1. AlB2-type hafnium diboride (P6/mmm): BLYP volume 10.3 Å³/atom; vs measured: volume = 9.90 Å³/atom (diffraction)
2. zinc tungsten oxide (ZnWO4) (P2/c), (010) face: band alignment in G0W0 (on r2SCAN's bands) surface ionisation energy by G0W0 8.23 eV, surface electron affinity by G0W0 at the most stable face 3.73 eV
3. lithium hexafluoroaurate (LiAuF6) (R-3): r2SCAN shear modulus 18 GPa, Young's modulus 44 GPa
4. L12 LiAl3: SCAN volume 16.0 Å³/atom
5. sodium lithium tantalum sulfide Na5Li4Ta3S12 (Pmn2_1): r2SCAN, of the electrons alone, at long wavelengths refractive index 1.914, birefringence 0.058
6. intermetallic RhAl3 (Pm-3m): PBEsol (remark: doubtful) mean Fermi velocity 5.992 10⁵ m/s
7. intermetallic CaPdBi (Pnma): r2SCAN density 8.14 g/cm³, cohesive energy 3.64 eV/atom, states at Fermi level 0.49 per eV per atom
8. intermetallic CaZrAl4 (R-3m): PBEsol with the coupling to phonons Sommerfeld coefficient γ 10.10 mJ/(mol K²)
9. cesium cobalt iron oxide Cs2CoFeO6 (Pm): r2SCAN+U density 3.89 g/cm³
10. rock-salt lanthanum monoselenide (Fm-3m): SevenNet-l3i5 (machine-learned potential) volume 28.4 Å³/atom; vs measured: volume = 27.60 Å³/atom (diffraction)
11. intermetallic Ti2TaRe (I4/mmm): r2SCAN energy of formation -0.24 eV/atom
12. bcc columbium: PBEsol phonon-limited resistivity at 300 K 16.2 μΩ cm; vs measured: resistivity = 13 μΩ cm (291 K)
13. tantalum diarsenide (TaAs2) (I4/mmm): r2SCAN density of states within about 0.2 eV of the Fermi level 0.408 states/eV per atom, mean Fermi velocity 9.523 10⁵ m/s
14. sodium tin tribromide (NaSnBr3) (P31c): r2SCAN+rVV10 density 4.00 g/cm³, energy above competing phases 43 meV/atom, cohesive energy 2.98 eV/atom
15. LiMgAgIn (F-43m): r2SCAN least plasma energy over polarisations 7.05 eV, share of sunlight that a flat surface absorbs 32 %, plasmonic quality −ε1/ε2 at 250 nm 1.89, reflectance at 250 nm 71 %, transmittance of daylight through a film 10 nm thick 21 %, contrast of the reflectance between polarisations at 250 nm 0 points
16. CrWO3F3 (P1): r2SCAN+U bulk modulus 33 GPa
17. CdBeSSe (R3m): LDA mean electron mass 0.17 m_e
18. magnesium zinc oxide MgZn2O3 (I4/mmm), uniaxially strained by -2.25% along [001]: HSE06 calculated smallest direct gap 4.518 eV; vs measured: MgZn2O3 (alloy, P63mc): band gap = 3.99 eV (film, optical transmission)
19. thorium osmium platinum silicide ThOsPtSi2 (P4/nmm): r2SCAN bulk modulus 192 GPa
20. CsK2CuSi4 (Ama2): r2SCAN density 2.63 g/cm³, energy above competing phases 17 meV/atom, cohesive energy 3.23 eV/atom
21. NaLaOsH6 (P3m1): r2SCAN+rVV10 volume 10.4 Å³/atom
22. CaAl2H2 (P-3m1): r2SCAN net moment 0.00 μB/atom
23. ScBeB (P-6m2): anisotropic Eliashberg theory in PBEsol superconducting temperature by anisotropic Eliashberg theory 9.4 K
24. WSSe (P-3m1), (0001) in-plane biaxial strain of -2%: GFN1-xTB (tight binding) mean electron mass 0.79 m_e